Simulation summary

r²SCAN gives TaNb5As6 in No. 38 a cell volume per atom of 18 A^3/atom. PBE0 predicts that defect chalcopyrite zinc indium telluride has a cell volume per atom of 34 A^3/atom. r²SCAN gives HfWC in No. 156 a cell volume per atom of 14 A^3/atom. r²SCAN gives In2SiO5 in I41/amd a cell volume per atom of 13 A^3/atom. In the lab, CaTa2O6 (Pnma) shows a volume of 12.41 Å³/atom (diffraction). GGA-PBEsol predicts that CaTa2O6 (calcium metatantalate) in No. 123 has a cell volume per atom of 13 A^3/atom. r2SCAN+U gives MnPo2O6 in No. 14 a cell volume per atom of 14 A^3/atom. r²SCAN gives Mg2ZnO3 in P4/nmm a cell volume per atom of 9 A^3/atom. r²SCAN predicts that Ag2BiAsS4 in Imma has a cell volume per atom of 21 A^3/atom. Experiment gives NdOBr (P4/nmm) a volume of 20.49 Å³/atom (diffraction). r²SCAN predicts that NdOBr (neodymium oxybromide) in No. 129 has a cell volume per atom of 22 A^3/atom. r²SCAN gives ilmenite-type zinc metatitanate a cell volume per atom of 10 A^3/atom. GGA-PBEsol gives KHg4Bi3 in P4/mmm (-3% biaxial strain in the (001) plane) a cell volume per atom of 31 A^3/atom. r²SCAN predicts that Mg2Ir2PdZn5 in P4/mbm has a cell volume per atom of 16 A^3/atom. r2SCAN0 gives Cs3Bi2I6Cl3 in No. 164 a cell volume per atom of 43 A^3/atom. GGA-PBEsol gives Na3Ca3AsSb2 in P-62m a cell volume per atom of 27 A^3/atom. OFR2 predicts that ZrNbC2 in P-6m2 (at 5 GPa) has a cell volume per atom of 12 A^3/atom. r²SCAN gives Y2Pt3Al4Si in No. 115 a cell volume per atom of 18 A^3/atom.